DFT results

With DFT-PBEsol, we obtain for Mo$_{3}$W$_{2}$ (space group I4/mmm, no. 139) a DOS near E$_{F}$ (about ±0.2 eV) of 0.549 states/eV per atom.

With r²SCAN+rVV10, we obtain for OsZr$_{6}$Cl$_{15}$ (space group Im-3m, no. 229) a μ_Zr of 0.07 μ_B.

With r²SCAN+U+rVV10 shifted to the HSE06 gap, we obtain for VNaRb$_{2}$Cl$_{6}$ (space group Fm-3m, no. 225) a photon energy at which the direct absorption coefficient reaches 10 μm⁻¹ of 4.46 eV, a linear absorption coefficient (direct transitions, 589 nm) of 0.00 per μm and a η$_{max}$ of an ideal 0.5 μm thick solar cell (direct transitions only) of 1.3 %.

In the lab, CrNiP (Pnma) shows a net moment of 0.272 μB/atom (with 9.7% by weight of a second CrNiP phase, at 4.2 K, from an Arrott plot of magnetisation, on a polycrystal). With r²SCAN with spin–orbit coupling, we obtain for CrNiP (space group P-62m) a magnetic anisotropy energy density of -0.25 MJ/m³, a magnetic anisotropy ΔE of -0.055 meV per magnetic atom and a net spin magnetization of 0.99 T.

With r²SCAN+rVV10, we obtain for EuBa$_{3}$Br$_{4}$F$_{4}$ (space group P4mm, no. 99) a per-atom electron population of the occupied Br(4p) states of 5.6, a bromine 4p band centre (filled states only, valence band top at zero) of -4.88 eV, a per-atom electron population of the occupied F(2p) states of 5.6 and a fluorine 2p band centre (filled states only, valence band top at zero) of -6.98 eV.

With r²SCAN+U, we obtain for SnMn$_{3}$O$_{8}$ (space group P2, no. 3) a mean Mn Bader volume of 6.7 Å^3, a mean Sn Bader volume of 9.5 Å^3 and a mean O Bader volume of 11.0 Å^3.

With r²SCAN+rVV10, we obtain for SnSr$_{2}$Se$_{4}$ (space group P2$_{1}$/c, no. 14) a mean Bader effective charge Q$_{B}$ of Sr of 1.54 e, a mean Bader effective charge Q$_{B}$ of Sn of 1.21 e and a mean Bader effective charge Q$_{B}$ of Se of -1.07 e.

With DFT-r2SCAN, we obtain for a randomly substituted solid solution of Nb$_{5}$SeSb$_{3}$ (space group I4/m, no. 87) a mean nearest-neighbor Nb–Se bond distance of 2.71 Å and a mean nearest-neighbor Nb–Sb bond distance of 2.85 Å.

With DFT-r2SCAN, we obtain for NaP (space group P2$_{1}$2$_{1}$2$_{1}$, no. 19) a C$_{11}$ of 59.5 GPa, a C$_{12}$ of 20.6 GPa, a C$_{13}$ of 19.9 GPa, a C$_{22}$ of 49.0 GPa, a C$_{23}$ of 15.7 GPa and a C$_{33}$ of 51.0 GPa.

Calculations on FeTi$_{4}$P$_{6}$O$_{24}$ (space group P-1, no. 2) with r²SCAN+U yield an incompressibility of 117 GPa.

With r²SCAN+rVV10, we obtain for Hg$_{2}$PdEu (space group Cmcm, no. 63) (remark: the magnetic order is undecided) a magnetic moment of 0.0 μ_B/atom.

Calculations on Ba4Si2Te5Se3 (space group P1) with DFT-r2SCAN yield a powder d$_{eff}$ of 5.50 pm/V, a maximum SHG coefficient d for parallel pump and harmonic polarizations of 9.70 pm/V and a Miller coefficient of 0.045 pm/V.